First-principles data

compound	experiment	functional	remark	highest phonon wavenumber at q = 0 (without LO–TO splitting) [cm^-1]
parascandolaite (KMgF<sub>3</sub>)	highest zone-centre phonon 457 cm⁻¹ (at room temperature, by far-infrared reflectivity, on a single crystal)	DFT-PBEsol	without LO-TO splitting	465